Simulation summary

compound, symmetry, case, theory, "Sommerfeld coefficient γ (r2SCAN, SOC-corrected where applicable) [mJ/(mol K²)]", lab value
hexagonal close-packed Ru, -, -, r2SCAN with the coupling to phonons, 2.67, Sommerfeld coefficient 2.97 mJ/(mol K²)
rock-salt ScS, Fm-3m, spin-orbit: if heavy, r2SCAN with the coupling to phonons, 4.56, "Sommerfeld coefficient 5.16 mJ/(mol K²) (below 9 K, from the specific heat, on a polycrystal)"